* Li8Ba2Cd9 (R-3m, rhombohedral), nonmagnetic calculation: r²SCAN volume 23.4 Å³ per atom
* GdTeCl (Pmmn, orthorhombic): r2SCAN+rVV10 formation energy -2.05 eV per atom
* VW2AlC2 (P63/mmc): r²SCAN formation energy -0.20 eV per atom
* fcc LaH3: r²SCAN theoretical smallest direct gap 0.285 eV; vs measured: optical gap 1.87 eV
* Mg4SnSi (P4/mmm): GGA-PBE shear modulus (Hill average) 32.46 GPa, Young's modulus (Hill average) 79.22 GPa, energy of mixing from Mg2Si and Mg2Sn in the Fm-3m structure 20.05 meV/atom, Poisson's ratio (Hill average) 0.220, longitudinal speed of sound in a polycrystal 5.639 km/s, transverse speed of sound in a polycrystal 3.377 km/s
* ScTiSiP (Pmmn, orthorhombic): r²SCAN formation energy -1.19 eV per atom
* NaAs3 (R-3m, rhombohedral): DFT-LDA lowest optical phonon at the zone centre (negative if imaginary) -95.31 cm⁻¹
* Ag2HgI4 (P-42m, tetragonal): r²SCAN formation energy -0.47 eV per atom
* RbAgTa2O6 (Fm-3m): r²SCAN magnetic moment 0.00 μB per atom
* beta1-Ni3Si, uniaxial [110] strain of -2.4%, laterally clamped: DFT-LDA mean Fermi velocity 1.730 10⁵ m/s
* BaLaMgTaO6 (P2_1/m, monoclinic): r²SCAN formation energy -3.39 eV per atom
* Pb2TiSnO6 (P4/mmm, tetragonal): GGA-PBE lowest optical phonon at the zone centre (negative if imaginary) -231.7 cm⁻¹
* BP (P-6m2, hexagonal): rev-vdW-DF2 shear modulus (Hill average) 46.32 GPa, Young's modulus (Hill average) 113.8 GPa, elastic constant C11 402.0 GPa, elastic constant C12 109.1 GPa, elastic constant C13 -1.17 GPa; vs measured: BP (F-43m): shear modulus 136 GPa, Young's modulus 324 GPa
* Ir4SiGe3 (R3, rhombohedral), aluminum substituting for silicon (Al_Si), 1 in every 4 substituted: GGA-PBEsol lattice constant a 6.858 Å, lattice constant c 8.326 Å, mean distance from the doped site to its 13 nearest neighbours 2.792 Å, change in volume per atom 0.288 %
* CaB6 (Pm-3m): GGA-PBEsol (remark: without LO-TO splitting) highest zone-center phonon 1286 cm⁻¹; vs measured: highest zone-centre phonon 1279 cm⁻¹ (powder, Raman at ambient pressure)
* YScN2 (P-4m2, tetragonal), lattice parameters set to YGaN2 values: GGA-PBEsol mean distance to the nearest neighbour 2.079 Å, mean distance from the Sc site to its 4 nearest neighbours 2.048 Å